Simulation summary

[HSE06] ordered Cd₀.₂Zn₀.₈Se₀.₈Te₀.₂ (R3m), (0001)-plane biaxial strain: -1%: a-axis lattice constant = 4.093 angstrom, length of lattice vector c = 51.64 angstrom, density = 5.436 g/cc, ⟨dNN⟩ = 2.505 angstrom, min. Se–1NN distance = 2.466 angstrom, first-shell Se bond distance (max.) = 2.630 angstrom
[r2SCAN+D4] dolerophanite (Cu₂O(SO₄)): a-axis lattice constant = 9.300 angstrom, b = 6.273 angstrom, length of lattice vector c = 7.584 angstrom, unit-cell angle β = 122.02 °; vs expt.: a = 9.355, b = 6.312, c = 7.628 Å (monoclinic dolerophanite, C2/m setting, x-ray diffraction, on the paper's own axes)
[r2SCAN] In3AlN3P (P3m1): a-axis lattice constant = 3.560 angstrom, length of lattice vector c = 11.93 angstrom, density = 5.635 g/cc, ⟨dNN⟩ = 2.118 angstrom
[PBEsol] FeHgO (C2/m), FM ordering: a-axis lattice constant = 8.786 angstrom, b = 3.603 angstrom, length of lattice vector c = 6.188 angstrom, density = 9.476 g/cc, ⟨dNN⟩ = 2.112 angstrom, interaxial angle β in the conventional cell = 102.9 °
[r2SCAN+D3(BJ)] Nb2S (P4/nmm), +2% uniaxial strain along [110]: a-axis lattice constant = 3.358 angstrom, length of lattice vector c = 9.083 angstrom, density = 7.067 g/cc, ⟨dNN⟩ = 2.549 angstrom, min. Nb–1NN distance = 2.509 angstrom, first-shell Nb bond distance (max.) = 3.358 angstrom
[r2SCAN] ordered HfGa₀.₅Al₁.₅ (R3̄m), Sc_Hf, sublattice concentration 1/8: a-axis lattice constant = 5.258 angstrom, length of lattice vector c = 12.75 angstrom, ⟨dNN⟩ (dopant site, 16-fold coordination) = 3.114 angstrom, relative change in volume per atom = 0.482 %
[r2SCAN] Sc₄ZrPd₅ (P4/mmm): a-axis lattice constant = 3.264 angstrom, length of lattice vector c = 16.91 angstrom, density = 7.403 g/cc, ⟨dNN⟩ = 2.852 angstrom, minimum distance between any two atoms = 2.843 angstrom
[HSE06] Hf₂N₂Se (Immm), Bi_Se, sublattice concentration 1/5: a-axis lattice constant = 3.618 angstrom, b = 4.091 angstrom, length of lattice vector c = 12.17 angstrom, ⟨dNN⟩ (dopant site, 4-fold coordination) = 2.902 angstrom, relative change in volume per atom = 2.882 %
[PBEsol] NaCl-type SnTe: a-axis lattice constant = 6.284 angstrom; vs expt.: a = 6.328 Å
[r2SCAN+rVV10] LiSrAl₃N₄ (P1̄): a-axis lattice constant = 5.825 angstrom, b = 7.457 angstrom, length of lattice vector c = 9.899 angstrom, lattice angle α = 83.59 °, unit-cell angle β = 76.82 °, γ = 79.58 °
[r2SCAN] CaMg₂Pt (Pnma): a-axis lattice constant = 7.892 angstrom, b = 7.957 angstrom, length of lattice vector c = 5.671 angstrom
[PBEsol] CuH (P63mc), +1.2% biaxial strain in the (0001) plane: a-axis lattice constant = 2.863 angstrom, length of lattice vector c = 4.431 angstrom, density = 6.814 g/cc, ⟨dNN⟩ = 1.719 angstrom, min. Cu–1NN distance = 1.719 angstrom, first-shell Cu bond distance (max.) = 1.726 angstrom; vs expt.: unstrained CuH (P63mc): density = 6.38 g/cm³ (298 K); unstrained CuH (wurtzite, P63mc): a = 2.899, c = 4.623 Å
[r2SCAN+D3(BJ)] 1T-ZrTe2 (P-3m1), +3% uniaxial strain along [11-20]: a-axis lattice constant = 3.998 angstrom, length of lattice vector c = 6.662 angstrom, density = 6.131 g/cc, ⟨dNN⟩ = 2.896 angstrom, min. Te–1NN distance = 2.896 angstrom, first-shell Te bond distance (max.) = 2.918 angstrom; vs expt.: unstrained ZrTe2 (P-3m1): density = 6.38 g/cm³; unstrained ZrTe2 (octahedral coordination, P-3m1): a = 3.95, c = 6.63 Å
[r2SCAN] La3LuBiSb3 (Amm2), +0.75% biaxial strain in the (001) plane: a-axis lattice constant = 4.614 angstrom, b = 13.04 angstrom, length of lattice vector c = 9.097 angstrom, density = 7.073 g/cc, ⟨dNN⟩ = 3.201 angstrom, min. Bi–1NN distance = 3.185 angstrom
[PBE+U] tetragonal CeVO₄ (I4₁/amd): a-axis lattice constant = 7.367 angstrom, length of lattice vector c = 6.480 angstrom; vs expt.: a = 7.383, c = 6.485 Å (diffraction)
[r2SCAN] RuCo₂Al₃ (P4/mmm), Pt_Ru, sublattice concentration 1/4: a-axis lattice constant = 2.896 angstrom, length of lattice vector c = 8.620 angstrom, ⟨dNN⟩ (dopant site, 8-fold coordination) = 2.580 angstrom, relative change in volume per atom = 0.375 %
[revPBE] zinc-blende CdS: a-axis lattice constant = 5.985 angstrom; vs expt.: a = 5.835 Å (X-ray diffraction)
[r2SCAN] Sc3RhIn3Sn2 (P31m): a-axis lattice constant = 7.360 angstrom, length of lattice vector c = 4.203 angstrom
[r2SCAN] B6P5Sb (Cm), S substituting for P (site 4 of 5), 1 in 10: a-axis lattice constant = 17.02 angstrom, b = 3.294 angstrom, length of lattice vector c = 5.745 angstrom, ⟨dNN⟩ (dopant site, 4-fold coordination) = 2.022 angstrom, relative change in volume per atom = -0.070 %
[r2SCAN] ordered Hf₀.₇₅Zr₀.₂₅C (P6̄m2): a-axis lattice constant = 3.326 angstrom, length of lattice vector c = 10.52 angstrom, density = 11.12 g/cc, ⟨dNN⟩ = 2.320 angstrom
[HSE06] ordered Si₀.₅Sn₀.₅ (P3̄m1), +2% [112̄0] uniaxial strain: a-axis lattice constant = 4.243 angstrom, length of lattice vector c = 13.85 angstrom, density = 4.461 g/cc, ⟨dNN⟩ = 2.535 angstrom, min. Si–1NN distance = 2.343 angstrom, first-shell Si bond distance (max.) = 2.618 angstrom
[r2SCAN+D3(BJ)] Sc₃AsS₂Se₄ (Cm), +0.75% [010] uniaxial strain: a-axis lattice constant = 18.56 angstrom, b = 3.772 angstrom, length of lattice vector c = 6.546 angstrom, density = 4.303 g/cc, ⟨dNN⟩ = 2.539 angstrom, min. As–1NN distance = 2.414 angstrom
[r2SCAN] Co2Pd6Ni (Fmmm), +0.75% biaxial strain in the (001) plane: a-axis lattice constant = 3.865 angstrom, b = 11.32 angstrom, length of lattice vector c = 11.42 angstrom, density = 10.83 g/cc, ⟨dNN⟩ = 2.608 angstrom, min. Pd–1NN distance = 2.605 angstrom
[r2SCAN] Mg₃Zn₃S₄Te₂ (P3m1): a-axis lattice constant = 4.061 angstrom, length of lattice vector c = 20.30 angstrom, density = 3.737 g/cc, ⟨dNN⟩ = 2.440 angstrom